{"formula": "VCrIr₆", "sg": "P6̄m2", "case": "neutral vanadium antisite on the iridium site (site 1 of 2), pure-element reservoirs, 24-atom supercell", "xc": "r²SCAN", "formation energy E_f [eV]": -0.27}
{"formula": "η-Nb₃Cr₃C (100)", "case": "terminated by a half layer of Cr₂C₂ over 2 Cr", "xc": "r²SCAN", "work function Φ [eV]": 4.45}
{"formula": "LaIrSb2", "sg": "Cmmm", "xc": "r²SCAN+rVV10", "average atomic basin volume of lanthanum from Bader analysis [Å³]": 22.5, "average atomic basin volume of iridium from Bader analysis [Å³]": 25.3, "average atomic basin volume of antimony from Bader analysis [Å³]": 26.5}
{"formula": "hexagonal Sb2Te", "sg": "P-3m1", "xc": "r²SCAN+D4", "G [GPa]": 25, "E [GPa]": 61}
{"formula": "ordered HgTe₀.₈S₀.₂ (0001)", "sg": "R3m", "case": "terminated by Te over Hg, Te, Hg, Te, Hg and Te", "xc": "r²SCAN+rVV10", "work function Φ [eV]": 5.98}
{"formula": "AuAlS₂", "sg": "C2", "xc": "r²SCAN", "energy above the hull (EAH) [meV atom⁻¹]": 76, "atomization energy per atom [eV atom⁻¹]": 4.01, "density [g/cm³]": 5.31, "formation enthalpy with spin-orbit coupling [eV atom⁻¹]": -0.773}
{"formula": "C₄H₁₂AgNS₅", "sg": "Cc", "xc": "r²SCAN+rVV10", "elastic modulus c46 [GPa]": 1.8}
{"formula": "Cs2Mg2W3O12", "sg": "P213", "xc": "r²SCAN", "mean atomic volume [Å³ per atom]": 17.1, "lab value": "volume 16.94 Å³/atom (296 K, diffraction)"}
{"formula": "C11b MoGe₂", "case": "[100] axis strained uniaxially by +3%", "xc": "HSE06", "calculated energy gap [eV]": 0.00, "lab value": "unstrained MoGe2 (phase not stated): band gap 0 eV (metallic, no gap)"}
{"formula": "non-crystalline AlN", "case": "point defect Hf_Al", "xc": "HSE06", "remark": "this method missed its lab check in oxides; a learned potential made the glass", "spread (1σ) across sites of the vertical defect level above Ev for charge 0 to +1 [eV]": 0.42}
{"formula": "Zr₂NiPtSn₂", "sg": "Pm", "xc": "r²SCAN + SOC", "SOC-induced valence-band spin splitting [meV]": 0.00, "conduction-band spin splitting [meV]": 10, "linear spin-splitting coefficient of the conduction band [eV Å]": 0.17}
{"formula": "Nb4Ir5Zn", "sg": "P4/mmm", "xc": "r²SCAN", "imaginary part of the dielectric constant due to interband transitions at 0.5 eV": 68, "imaginary part of the dielectric constant due to interband transitions at 0.75 eV": 36, "imaginary part of the dielectric constant due to interband transitions at 1 eV": 16, "imaginary part of the dielectric constant due to interband transitions at 1.25 eV": 11, "imaginary part of the dielectric constant due to interband transitions at 1.5 eV": 11, "imaginary part of the dielectric constant due to interband transitions at 2 eV": 25}